Simulation summary

ZrTi3C4 (space group Pm-3m, No. 221) by DFT-PBE => volume 11.0 Å³ per atom
Na2AgBi (space group Cmcm, No. 63) by PET-OMAD => rise of pressure for each kelvin at fixed volume and 300 K by a learned potential 2.19 MPa/K
AlB2-type LuB2 by PET-OMAD-S (machine-learned potential) => elastic constant C44 148.8 GPa, Poisson's ratio (Hill average) 0.197, longitudinal speed of sound in a polycrystal 6.002 km/s, transverse speed of sound in a polycrystal 3.685 km/s, elastic Debye temperature 545.7 K
Tl2PbTe2 (space group Cm, No. 8) by r2SCAN+rVV10 => net magnetic moment 0.00 μB per atom
Bi2VO5 (space group I4mm) by r2SCAN+U+rVV10 => largest atomic moment 0.70 μB, magnetisation 0.00 T, lead of parallel spins over the best other order -25 meV per magnetic atom
ZrNbO2Cl4 (space group P-1) by r2SCAN+D4 => computed band gap 1.88 eV
Ac2RhTl4In4 (space group P4/mmm, No. 123) by linear response in PBEsol => electron-phonon coupling λ 0.41
Hg3Tl (space group Pm-3m) by DFT-r2SCAN => volume 27.3 Å³ per atom [lab value: volume = 24.72 Å³/atom (diffraction)]